Calculated properties

β-sodium titanium(III) diphosphate
functional: r2SCAN+U
minimum phosphorus–oxygen bond distance d_min: 1.50 Å
minimum titanium–oxygen bond distance d_min: 2.00 Å
minimum sodium–oxygen bond distance d_min: 2.42 Å

orthorhombic InPd3Ba (Imma)
functional: r²SCAN
incompressibility: 65 GPa

orthorhombic SnAu5La6 (Cmmm)
functional: r²SCAN
principal component of the electric field gradient at the tin site: -4.27 ×10²¹ V/m²
EFG asymmetry (Sn): 0.39

rhombohedral Ga2Nb2Ti3 (R-3m)
functional: r²SCAN
Re ε_r at 633 nm wavelength: 2.2
dielectric loss factor ε″ at 633 nm wavelength: 27

Si5C3SnGe (Cm)
functional: HSE06
remark: doubtful: the cell and its end members may not have kept one structure
Si5C3Ge2–Si5C3Sn2 mixing energy (Imm2 endmembers as reference): 14.73 meV atom⁻¹

triclinic K2Co(SeO4)2·2H2O (P-1)
functional: r2SCAN+U
rms vibrational amplitude of H in the a direction at 298 K: 0.178 Å
square root of the b-axis mean-square displacement of H at 298 K: 0.207 Å
r.m.s. amplitude of thermal vibration of H along the c-axis at T = 298 K: 0.178 Å
rms vibrational amplitude of Se in the a direction at 298 K: 0.092 Å
square root of the b-axis mean-square displacement of Se at 298 K: 0.113 Å
r.m.s. amplitude of thermal vibration of Se along the c-axis at T = 298 K: 0.117 Å

orthorhombic Ge2N2O (Imm2), (100) biaxial strain, ε = +2%
functional: r2SCAN+rVV10
cell volume per atom: 14.1 Å^3/atom
measured: unstrained Ge2N2O (Cmc21): volume = 13.68 Å³/atom (diffraction)

tetragonal aluminium trifluoride (P4/mbm)
functional: r²SCAN
electron Fröhlich coupling constant: 3.22
binding energy of the electron polaron: 268 meV
electron polaron effective mass: 1.1 m_0
average ħω_LO: 79 meV

cubic PbNiScLi (F-43m)
functional: HSE06
remark: doubtful: it includes the strain energy of another functional's geometry
ΔE_f: -0.50 eV atom⁻¹

cubic Ba4NaSb3O12 (Im-3m)
functional: r2SCAN+rVV10
calculated E_gap: 2.61 eV

trigonal Fe8W3Ti (P3m1)
functional: r²SCAN
per-atom electron population of the occupied Ti(3d) states: 2.9
E_F-referenced center of mass of the occupied Ti 3d partial DOS: -1.95 eV
per-atom electron population of the occupied W(5d) states: 5.1
E_F-referenced center of mass of the occupied W 5d partial DOS: -2.52 eV
per-atom electron population of the occupied Fe(3d) states: 6.7
E_F-referenced center of mass of the occupied Fe 3d partial DOS: -2.75 eV

monoclinic SnPdNb2 (P21/m)
functional: r²SCAN
elastic constant C44: 33.2 GPa
elastic constant C55: 50.3 GPa
elastic constant C66: 55.6 GPa
elastic constant C15: 12.0 GPa
elastic constant C25: 11.4 GPa
elastic constant C35: 25.8 GPa